First-principles data

1. ZnGa2Se4 (I-42m), on the lattice of ZnIn2Se4: PBEsol theoretical band gap 0.7 eV; vs experiment: unstrained ZnGa2Se4 (defective stannite, I-42m): band gap = 2.44 eV (single crystal, 0 K, temperature-dependent optical absorption)
2. YMg5Ag (Cmcm, No. 63): r2SCAN states at the Fermi level per eV per atom of its element (Y 4d) 1.04, states at the Fermi level per eV per atom of its element (Ag 4d) 0.033
3. ZrV2Se4Te2 (P3m1), no spin: LDA (remark: doubtful: it includes the strain energy of another functional's geometry) energy relative to the ferromagnetic start -12.69 meV per V atom
4. Rb2Cd(SeO3)2 (R-3m, No. 166): r2SCAN shifted to the HSE06 gap onset of direct absorption at 1 per μm 5.79 eV, theoretical onset above band gap 0.35 eV, onset of direct absorption at 10 per μm 5.86 eV, direct absorption at 589 nm 0.00 per μm, efficiency of an ideal solar cell 0.5 μm thick by direct absorption 0.0 %
5. wurtzite GaN (P63mc), Zn on Ga's site next to a vacancy of Ga: r2SCAN (remark: Zn_Ga–v_Ga(-4) may not be converged; Zn_Ga–v_Ga can rearrange into a lower defect) transition level above valence band (-3/-4) 2.62 eV
6. Rh2AuAl3 (P4/mmm): r2SCAN reflectance (450 nm) 46 %, reflectance (550 nm) 45 %, reflectance (633 nm) 62 %, reflectance (650 nm) 65 %
7. LaMnN2 (Pmmn): r2SCAN (remark: without LO-TO splitting) highest zone-center phonon frequency 628 cm-1
8. RbNaLi6Si2O8 (C2/m), holes: r2SCAN + spin-orbit coupling (remark: The holes are so heavy that they may hop rather than move in bands, which the calculation assumes) Seebeck coefficient at 300 K (doping 1e+18 per cm³) 730 μV/K, Seebeck coefficient at 300 K (doping 1e+19 per cm³) 531 μV/K, Seebeck coefficient at 300 K (doping 1e+20 per cm³) 333 μV/K, Seebeck coefficient at 300 K (doping 1e+21 per cm³) 135 μV/K
9. Bi3Sb2Te2 (C2/m, No. 12): r2SCAN+rVV10 elastic constant (C11) 51.1 GPa, elastic constant (C12) 31.5 GPa, elastic constant (C13) 27.8 GPa, elastic constant (C22) 60.1 GPa, elastic constant (C23) 27.6 GPa, elastic constant (C33) 65.4 GPa
10. CaPdAg4 (F-43m): r2SCAN formation energy -0.2 eV/atom
11. C14H20N2O3S (P-1, No. 2): r2SCAN+rVV10 nearest neighbours (C–H) 1.08 Å, nearest neighbours (C–O) 1.21 Å, nearest neighbours (C–N) 1.28 Å, nearest neighbours (C–C) 1.39 Å, nearest neighbours (O–S) 1.43 Å
12. HfGeSe (P4/nmm, No. 129), electrons in the conduction band: HSE06 + spin-orbit coupling highest power factor over relaxation time (300 K) 66 ×10¹⁰ W/(m K² s)